With DFT-r2SCAN, we obtain for Co3InSnS2 in R-3m a cell volume per atom of 15 Å³ per atom.
With MACE-MPA-0 (machine-learned potential), we obtain for InAl3P3Sb in Pmm2 (-1% uniaxial strain along [001]) a cell volume per atom of 24 Å³ per atom.
With DFT-r2SCAN, we obtain for Ti3TaN2 in Cmcm a cell volume per atom of 13 Å³ per atom.
Calculations on BaCaCdP2 in Cmc2_1 with PET-MAD-S 1.6 (machine-learned potential) yield a cell volume per atom of 27 Å³ per atom.
With SevenNet-0+D3(BJ) (machine-learned potential), we obtain for C6HI2N3O6 in C2 a cell volume per atom of 15 Å³ per atom.
Calculations on W2IrAg in Pmmm with DFT-PBEsol yield a cell volume per atom of 15 Å³ per atom.
Calculations on In2Al2AsBi3 in P3m1 with LAK yield a cell volume per atom of 35 Å³ per atom.
With DFT-PBEsol, we obtain for Mg2KGaS4 in I-42m a cell volume per atom of 23 Å³ per atom.
With PET-OMAD-S (machine-learned potential), we obtain for Ga2BP3 in P3m1 a cell volume per atom of 17 Å³ per atom.
Calculations on C14H8S2 in P2_1/c (at 2 GPa) with MACE-MPA-0+D3(BJ) (machine-learned potential) yield a cell volume per atom of 10 Å³ per atom.
With DFT-r2SCAN, we obtain for HfCd in P4/nmm a cell volume per atom of 21 Å³ per atom.
Calculations on CaAu8Sn3 in R3m with DFT-r2SCAN yield a cell volume per atom of 21 Å³ per atom.
Calculations on YNaSTe in Cmmm with DFT-HSE06 yield a cell volume per atom of 26 Å³ per atom.
Calculations on Au2InSn2Si3 in P-3m1 with DFT-r2SCAN yield a cell volume per atom of 23 Å³ per atom.
Calculations on D019 MoIr3 with DFT-PBEsol yield a cell volume per atom of 14 Å³ per atom. In the lab, MoIr3 (P63/mmc) shows a volume of 14.29 Å³/atom (diffraction).
Calculations on K2Pb(SeO4)2 in R-3m with DFT-r2SCAN yield a cell volume per atom of 15 Å³ per atom.